DFT (r2SCAN) gives In$_2$AuTi$_5$ [No. 139] a formation energy of -0.25 eV per atom.
DFT (r2SCAN) predicts that PdCaF$_4$ [No. 140] (calculated at 600 K) has a frequency below which phonons contribute 50% of κ$_L$ in 100 nm grains of 74 cm^-1 and a frequency below which phonons contribute 90% of κ$_L$ in 100 nm grains of 210 cm^-1.
N12 predicts that GaAl$_3$Ba$_2$Se$_8$ [No. 6] has a formation energy of -1.17 eV per atom.
PBEsol+DMFT predicts that a neutral N self-interstitial in Mn$_6$CN$_2$ [No. 162] (periodic cell with 27 atoms) has a largest lasting magnetic moment of any d shell in the paramagnetic regime of 2.275 μ_B and an instantaneous d-shell moment (maximum over sites) of 2.864 μ_B.
r2SCAN+rVV10 predicts that MnC6H2O4N2·2H2O [P-1] has a ΔE$_{hull}$ of 161 meV per atom, a crystal binding energy relative to isolated atoms of 5.06 eV per atom and a calculated density of 2.17 g/cm³.
DFT (r2SCAN) gives lithium gallium hydride (LiGaH$_4$) [No. 63] an electron DOS effective mass of 1.0 m_e, an effective conduction band density of states (300 K) of 2.6e+19 cm^-3, an energy offset of the second conduction band from the first of 0.00 eV, a valence-band hole effective mass of 1.2 m_e, a hole density-of-states effective mass of 3.3 m_e and an effective density of states in the valence band at 300 K of 1.5e+20 cm^-3.
DFT (r2SCAN) predicts that GaCuCa [No. 62] has an abs(C$_Q$) for Cu of 15.3 MHz, a highest pure quadrupole resonance frequency of copper of 7.93 MHz, a V$_{zz}$(Ga) of 3.59 ×10²¹ V/m², an EFG asymmetry parameter η at the Ga site of 0.12, an abs(C$_Q$) for Ga of 14.8 MHz and a highest pure quadrupole resonance frequency of gallium of 7.44 MHz.
DFT (r2SCAN) gives aluminum tantalate (AlTaO$_4$) [No. 109] (temperature: 300) a maximum directional lattice thermal conductivity at 300 K from the Boltzmann transport equation with r2SCAN of 11.14 W/mK, a lattice contribution to the thermal conductivity at 300 K (directional average, single isotope per element, r2SCAN + BTE) of 10.87 W/mK, a proportion of heat-carrying phonon scattering due to four-phonon interactions in an r2SCAN BTE calculation at 300 K of 5.0 %, a phonon mean free path at 50% cumulative lattice thermal conductivity at 300 K (BTE, r2SCAN) of 39.4 nm, a BTE-calculated LTC along the a axis at 300 K using r2SCAN of 11.14 W/mK and a lattice thermal cond. κ$_{latt}$ ∥ b (T = 300 K, r2SCAN, Boltzmann eq.) of 11.14 W/mK. Experiment gives AlTaO4 (C2/m) a thermal conductivity of 3.9 W/(m K) (polycrystal, 94.5% dense, 298 K, laser flash with DSC heat capacity).
HSE06+BSE gives ScKO$_2$ [No. 194] (lattice parameters set to KLuO$_2$ values) an E$_B$ of the lowest-lying direct exciton of 0.831 eV, an optical gap (lowest bright exciton) of 4.808 eV and a 589 nm refractive index with excitonic contributions included of 2.050.
r2SCAN+D4 predicts that rock salt silver bromide has an elastic modulus C$_{33}$ of 72.4 GPa, an elastic modulus C$_{44}$ of 7.2 GPa and an elastic modulus C$_{66}$ of 7.2 GPa. Measurements on it find a C44 of 7.24 GPa (NaCl type, single crystal, 300 K).
PET-OMat-S (machine-learned potential) predicts that InCd$_2$AgS$_4$ [No. 121] (remark: without LO-TO splitting) has a top zone-centre optical mode of 293 cm^-1.
DFT (r2SCAN) gives AuPtMgBa$_2$ [No. 129] an orbital-resolved DOS at E$_F$ for Ba 5d (eV⁻¹ per Ba atom) of 0.86, an orbital-resolved DOS at E$_F$ for Pt 5d (eV⁻¹ per Pt atom) of 0.072 and an orbital-resolved DOS at E$_F$ for Au 5d (eV⁻¹ per Au atom) of 0.046.
rev-vdW-DF2 predicts that cubic perovskite barium iridate has a longitudinal sound speed of 5.28 km/s, a shear wave velocity of 2.70 km/s and a Debye temperature θ$_D$ of 381 K. In the lab, BaIrO3 (3C) shows a Debye temperature of 335 K (calorimetric, low-temperature specific heat).
hybrid DFT (HSE06) gives BeMgTe$_2$ [No. 115] a calculated E$_g$ of 2.93 eV.
r2SCAN+rVV10 shifted to the HSE06 gap predicts that AsSe$_2$ [No. 12] has a RI (λ = 589 nm, ⊥ ab plane) of 3.71, an index of refraction along b at a wavelength of 589 nm of 5.45 and an a-axis refractive index at 589 nm of 5.90.
DFT (r2SCAN) predicts that MoIn$_2$Ra$_3$O$_9$ [No. 164] has a nearest-neighbour Mo–O distance of 1.94 Å, a nearest-neighbour In–O distance of 2.10 Å and a nearest-neighbour Ra–O distance of 2.90 Å.